formula & space group & case & observed & theory & remark & result \\
\hline
Zn$_{4}$PtNi$_{3}$ & Pmmm, no. 47 & - & - & r2SCAN meta-GGA & - & elastic stiffness C11 209 GPa; elastic stiffness C12 159 GPa; elastic stiffness C13 157 GPa; elastic stiffness C22 254 GPa; elastic stiffness C23 119 GPa; elastic stiffness C33 246 GPa \\
PdRhMg$_{3}$ & Cmcm, no. 63 & - & - & r2SCAN meta-GGA & - & reflectance at 450 nm 51 %; reflectance at 550 nm 57 %; reflectance at 633 nm 61 %; reflectance at 650 nm 61 % \\
monolayer CdPSe$_{3}$ stacked on monolayer HfNI & - & - & - & r2SCAN+rVV10 with HSE06 band edges & this method failed a lab check: barrier for holes & valence band offset ΔE$_{v}$ (positive if lower in CdPSe$_{3}$) 1.007 eV \\
TiNdO$_{3}$ & Pnma, no. 62 & at a temperature of 300 K & - & r2SCAN+U & - & wavenumber below which modes carry 50% of the heat in a polycrystal with 100 nm grains 75 cm⁻¹; wavenumber below which modes carry 90% of the heat in a polycrystal with 100 nm grains 317 cm⁻¹ \\
InCsTe$_{2}$ & I$\bar{4}$2d, no. 122 & - & - & r2SCAN meta-GGA & - & net magnetization 0.0 μ_B/atom \\
chromium(III) phosphide & P6$_{3}$/mmc, no. 194 & - & CrP (Pnma): volume 12.47 Å³/atom (diffraction) & HSEsol & - & cell volume per atom 12 Å³ per atom \\
ZnAgBaO$_{3}$ & Pmm2, no. 25 & - & - & r2SCAN meta-GGA & - & crystallographic density D$_{x}$ 6.69 g/cm3; decomposition energy (negative if stable) 29 meV per atom; energy of cohesion 4.08 eV atom⁻¹; DOS at E$_{F}$ 0.10 per eV per atom \\
MnCdCsCl$_{6}$ & C2, no. 5 & - & - & r2SCAN+U+rVV10 & - & cell volume per atom 31 Å³ per atom \\
beta-plumbic oxide & - & - & - & r2SCAN meta-GGA & - & Pb 6s partial density of states at the Fermi level per eV per Pb atom 0.004; Pb 6p partial density of states at the Fermi level per eV per Pb atom 0.001; O 2p partial density of states at the Fermi level per eV per O atom 0.061 \\
LiP & P21/c & - & - & r2SCAN+SOC & The undoped crystal's own electrons and holes change the coefficient by 10 μV/K or more up to 10¹⁸ per cm³ at 900 K, and the second set's often at heavier doping and lower temperature too. Those values hang on the gap, and on giving electrons and holes the same relaxation time. r2SCAN usually makes a gap too narrow. HSE06 gives these bands a gap of 1.49 eV & intrinsic electrical conductivity in the most conductive direction divided by the relaxation time at 600 K 0.00022 ×10¹⁸ per Ω m s; intrinsic electrical conductivity in the most conductive direction divided by the relaxation time at 900 K 0.014 ×10¹⁸ per Ω m s; electrical conductivity divided by relaxation time (undoped, second-best conducting axis, 600 K) 0.00019 ×10¹⁸ per Ω m s; electrical conductivity divided by relaxation time (undoped, second-best conducting axis, 900 K) 0.013 ×10¹⁸ per Ω m s; undoped σ/τ along the least conducting axis at 600 K 8.8e-05 ×10¹⁸ per Ω m s; undoped σ/τ along the least conducting axis at 900 K 0.0054 ×10¹⁸ per Ω m s \\
CoIr2Te6 & C2/m & - & - & r2SCAN meta-GGA & metallic, and in good metals electrons carry most of the heat & Pugh's ductility index (B/G) 1.61; longitudinal sound velocity 3.96 km s⁻¹; transverse elastic wave velocity v$_{t}$ 2.31 km s⁻¹; average elastic wave velocity v$_{m}$ 2.56 km s⁻¹; T$_{D}$ 266 K; κ$_{L}$,min 0.58 W/(m K) \\
Cu$_{5}$Sc & F$\bar{4}$3m, no. 216 & - & - & HISS & without LO-TO splitting & highest Γ-point phonon frequency 330 cm⁻¹ \\